{"formula": "monoclinic C4H14Cl4HgN2", "sg": "P21/c, monoclinic", "xc": "r²SCAN+rVV10", "C44 [GPa]": 7.2, "C55 [GPa]": 12.1, "C66 [GPa]": 7.9, "C15 [GPa]": -6.5, "C25 [GPa]": -0.8, "C35 [GPa]": 0.1}
{"formula": "epsilon-InSe", "sg": "P-6m2, hexagonal", "case": "under 6 GPa", "xc": "HSEsol", "computed E_gap [eV]": 1.32, "experiment": "InSe (P-6m2) at ambient pressure: band gap = 1.31 eV (4 K, near-band-edge photoluminescence peak)"}